Simulation summary

Formula  Symmetry  Case  Method  Remark  Result  experiment
SrCaZnSbAs  Cmc21  at 300 K  r2SCAN+rVV10  -  a-axis lattice thermal conductivity 3.3 W/m-K; lattice thermal conductivity κ_l in the b direction 1.8 W/m-K; lattice thermal conductivity along the c axis 2.1 W/m-K  -
ZrW2O8  P213  -  HSEsol  -  theoretical E_gap 5.2 eV  band gap = 4.0 eV
tetragonal GdSnC  P4/nmm, tetragonal  -  DFT-PBEsol  -  ΔE_f 0.2 eV atom⁻¹  -
rhombohedral Tm6SeO12  R-3, rhombohedral  -  DFT-r2SCAN  -  Se–O nearest-neighbor distance 1.84 angstrom; Tm–O nearest-neighbor distance 2.13 angstrom  -
Cu2ZnSi0.25Ge0.75Te4  I-42m, tetragonal  substitutionally disordered alloy  r2SCAN+rVV10  -  V/N 27 Å³ per atom  -
ScAg3AsPO8  Cm  -  DFT-HSE06  -  theoretical E_gap 3.0 eV  -
tetragonal Mg5Ni  P4/mmm, tetragonal  -  DFT-PBEsol  -  K_0 47 GPa  -
FeCoAlSi  Pmmm  -  r2SCAN + spin-orbit coupling  -  orbital moment μ_L of Fe for spins parallel to the c axis 0.006 μB  -
monoclinic CsKPb2O3  C2, monoclinic  -  WC  -  theoretical E_gap 1.7 eV  -
r-BS  R-3m, rhombohedral  P_{S}, growth conditions giving the lowest defect formation energy  r2SCAN+rVV10 with HSE06 band edges  -  energy of formation for net charge +1 with the electron chemical potential at the VBM 2.18 eV; energy of formation for net charge 0 with the electron chemical potential at the VBM 1.38 eV; energy of formation for net charge -1 with the electron chemical potential at the VBM 2.29 eV  -
triclinic C8H6O4  P-1, triclinic  -  r2SCAN+rVV10  -  V/N 9 Å³ per atom  volume = 9.85 Å³/atom (298 K, diffraction)
tetragonal Au9Zn4  I4/m, tetragonal  -  DFT-r2SCAN  -  average Bader charge of Au -0.30 e; average Bader charge of Zn 0.68 e  -
orthorhombic Zr3Cu4Ga4  Immm, orthorhombic  -  DFT-r2SCAN  -  elastic constant C44 65.3 GPa; elastic constant C55 77.2 GPa; elastic constant C66 108 GPa  -
orthorhombic FrLi2P  Pmmn, orthorhombic  -  r2SCAN+rVV10  -  elastic constant C44 6.3 GPa; elastic constant C55 7.9 GPa; elastic constant C66 25.2 GPa  -
tetragonal SbAlO2S  P4mm, tetragonal  -  BLYP  -  orientationally averaged effective hole mass (harmonic average) 0.603 m_e  -
orthorhombic Ni3Cu  Pnma, orthorhombic  -  DFT-r2SCAN  -  ρλ along the worst axis 10.6 ×10⁻¹⁶ Ω m²; spin polarization of the current 75 %  -
tetragonal Y2IrGe2  P4/mbm, tetragonal  -  DFT-r2SCAN  -  Y 4d projected DOS at the Fermi level (states/eV per Y atom) 0.69; Ir 5d projected DOS at the Fermi level (states/eV per Ir atom) 0.39; Ge 4s projected DOS at the Fermi level (states/eV per Ge atom) 0.012; Ge 4p projected DOS at the Fermi level (states/eV per Ge atom) 0.13  -
monoclinic PdRhF6  P2_1/c, monoclinic  -  DFT-r2SCAN  -  elastic constant C46 -2.9 GPa  -
trigonal TaNbC  P-3m1, trigonal  -  DFT-r2SCAN  -  mass density 11.33 g/cm^3; E_compound − E_competing phases 5 meV atom⁻¹; cohesive energy 7.97 eV atom⁻¹; DOS at the Fermi level 0.23 per eV per atom  -
monoclinic Zn2Y2Cu2As3P  Cm, monoclinic  -  r2SCAN+D3(BJ)  doubtful: the gap is so narrow that the bands may be crossed or inverted  theoretical minimum direct band gap 0.139 eV  -
orthorhombic CuSeO4  C222_1, orthorhombic  -  DFT-r2SCAN  -  shear modulus G 22.3 GPa; modulus of elasticity 52.4 GPa; Poisson coefficient 0.18; mass density 4.09 g/cm^3; bulk modulus 25.4 GPa; universal anisotropic index 2.0  -
CuIrF6  P-1  (10-1) surface, ending in half a plane of F over 2 F, CuIr, 2 F, 2 F, 2 F, CuIr, 2 F, 2 F, 2 F, CuIr, 2 F and 2 F  DFT-r2SCAN  -  shift of the outer F atoms toward the vacuum, relative to the slab midplane 0.09 angstrom  -
chalcopyrite CuAlSe2  -  temperature: 300, carriers: holes, doping: 19  DFT-r2SCAN  -  AMSET-calculated p-type mobility at room temperature along the axis with the second-highest mobility 44 cm² V⁻¹ s⁻¹; relative contribution of polar optical phonons to hole scattering in the pure crystal at room temperature 98 %; inverse hole lifetime due to polar phonons in the impurity-free crystal at room temperature 30.0 per ps; hole mobility at p = 10¹⁹ cm⁻³ and 300 K (AMSET) 34 cm² V⁻¹ s⁻¹; p-type conductivity at p = 10¹⁹ cm⁻³ and 300 K (AMSET) 54 S/cm; p-type PF_max (AMSET, best axis, 300 K) 17.1 μW/(cm K²)  -
orthorhombic WMoS4  Cmm2, orthorhombic  Ni_{W}, growth conditions giving the lowest defect formation energy  r2SCAN+rVV10 with HSE06 band edges  -  energy of formation for net charge +2 with the electron chemical potential at the VBM 3.13 eV; energy of formation for net charge +1 with the electron chemical potential at the VBM 2.71 eV; energy of formation for net charge 0 with the electron chemical potential at the VBM 2.84 eV; energy of formation for net charge -1 with the electron chemical potential at the VBM 3.39 eV; energy of formation for net charge -2 with the electron chemical potential at the VBM 4.47 eV; energy of formation for net charge -3 with the electron chemical potential at the VBM 6.06 eV  -